Simulation summary

According to DFT (PBEsol), intermetallic Hg<sub>2</sub>Ag<sub>3</sub> (C2/m, #12) has a lattice parameter along the a axis of 9.317 Å, a lattice constant b of 4.107 Å, a c of 6.658 Å, a calculated density of 13.16 g/cm^3, a nearest-neighbor distance averaged over all atoms of 2.894 Å and a lattice parameter β (conventional cell) of 134.1 °. As measured, Hg2Ag3 (paraschachnerite, Cmcm) has a density of 12.98 g/cm³ (X-ray density from cell). At the DFT (r2SCAN) level, intermetallic SrMgPt<sub>4</sub>Sn<sub>2</sub> (R-3m, #166) (+1.5% uniaxial strain along [0001]) shows a lattice parameter along the a axis of 4.496 Å, a c of 27.98 Å, a calculated density of 11.49 g/cm^3, a nearest-neighbor distance averaged over all atoms of 2.724 Å, a distance from strontium to the closest atom in its first coordination shell of 3.329 Å and a longest Sr bond length in the first coordination shell of 3.867 Å. According to DFT (r2SCAN), intermetallic RuPt<sub>4</sub> (I4/m, #87) has a lattice parameter along the a axis of 6.180 Å, a c of 3.903 Å, a calculated density of 19.64 g/cm^3 and a nearest-neighbor distance averaged over all atoms of 2.738 Å. At the DFT (r2SCAN) level, intermetallic BaZnAl<sub>3</sub> (I-4m2, #119) shows a lattice parameter along the a axis of 4.523 Å, a c of 11.31 Å, a calculated density of 4.072 g/cm^3, a nearest-neighbor distance averaged over all atoms of 2.849 Å and a smallest interatomic separation of 2.691 Å. According to r²SCAN+rVV10, B2 GaRh (Pm-3m, #221) has a lattice parameter along the a axis of 2.993 Å. Experiment gives it a = 3.003 Å (diffraction). According to r²SCAN+rVV10, Sc2Se (P-3m1) has a lattice parameter along the a axis of 3.632 Å, a c of 17.78 Å, a calculated density of 4.142 g/cm^3 and a nearest-neighbor distance averaged over all atoms of 2.815 Å. At the r²SCAN+rVV10 level, SeSi<sub>2</sub> (Cmcm, #63) (at 2 GPa) shows a lattice parameter along the a axis of 3.872 Å, a lattice constant b of 18.83 Å, a c of 3.588 Å, a calculated density of 3.431 g/cm^3, a nearest-neighbor distance averaged over all atoms of 2.305 Å and a mean distance between the selenium site and the 2 closest atoms of 2.310 Å. At the DFT (PBEsol) level, Cr substituting for Fe in intermetallic FePt<sub>3</sub> (P4/mmm, #123) (1 in 8) shows a lattice parameter along the a axis of 3.867 Å, a c of 3.833 Å, a ⟨d⟩ from the doped site to its 12 NNs of 2.725 Å and a change in cell volume per atom of 0.023 %. According to DFT (r2SCAN), silicon carbide (I2<sub>1</sub>2<sub>1</sub>2<sub>1</sub>, #24) (at 20 GPa) has a lattice parameter along the a axis of 4.224 Å, a lattice constant b of 4.340 Å, a c of 8.765 Å, a calculated density of 3.315 g/cm^3, a nearest-neighbor distance averaged over all atoms of 1.743 Å and a distance from carbon to the closest atom in its first coordination shell of 1.572 Å. Experimentally, SiC (phase not stated) at ambient pressure has a density of 3.2 g/cm³ (fibre). At the DFT (r2SCAN) level, CdHgSeTe (P4/nmm, #129) shows a lattice parameter along the a axis of 4.126 Å, a c of 12.37 Å, a calculated density of 8.193 g/cm^3 and a nearest-neighbor distance averaged over all atoms of 2.833 Å. According to DFT (r2SCAN), CGe<sub>3</sub> (P3m1, #156) has a lattice parameter along the a axis of 3.604 Å, a c of 6.086 Å, a calculated density of 5.577 g/cm^3, a nearest-neighbor distance averaged over all atoms of 2.126 Å, a distance from germanium to the closest atom in its first coordination shell of 2.006 Å and a longest Ge bond length in the first coordination shell of 2.445 Å. At the DFT (PBEsol) level, Fe substituting for Pd in a sheet of GePdS<sub>3</sub> (1 in 4) shows a lattice parameter along the a axis of 3.444 Å, a lattice constant b of 5.886 Å and a ⟨d⟩ from the doped site to its 4 NNs of 2.250 Å. At the DFT (PBEsol) level, intermetallic CrCu<sub>3</sub> (Pmmn, #59) (+2% biaxial strain in the (001) plane) shows a lattice parameter along the a axis of 4.274 Å, a lattice constant b of 5.340 Å, a c of 4.342 Å, a calculated density of 8.132 g/cm^3, a nearest-neighbor distance averaged over all atoms of 2.513 Å and a distance from copper to the closest atom in its first coordination shell of 2.504 Å. According to DFT (r2SCAN), Al<sub>4</sub>N<sub>3</sub>P (P3m1, #156) (at 12 GPa) has a lattice parameter along the a axis of 3.198 Å, a c of 10.54 Å, a calculated density of 3.218 g/cm^3, a nearest-neighbor distance averaged over all atoms of 1.908 Å, a distance from aluminum to the closest atom in its first coordination shell of 1.863 Å and a longest Al bond length in the first coordination shell of 1.915 Å. At the hybrid DFT (HSE06) level, La<sub>2</sub>O<sub>5</sub>Te<sub>2</sub>Zr<sub>2</sub> (I4/mmm, #139) (at 9 GPa) shows a lattice parameter along the a axis of 4.044 Å, a c of 25.10 Å, a calculated density of 6.435 g/cm^3, a nearest-neighbor distance averaged over all atoms of 2.309 Å, a distance from zirconium to the closest atom in its first coordination shell of 1.911 Å and a longest Zr bond length in the first coordination shell of 2.078 Å. At the r²SCAN-L level, B20 cobalt monosilicide shows a lattice parameter along the a axis of 4.406 Å. Measurements on it find a = 4.447 Å (FeSi type (B20), X-ray diffraction).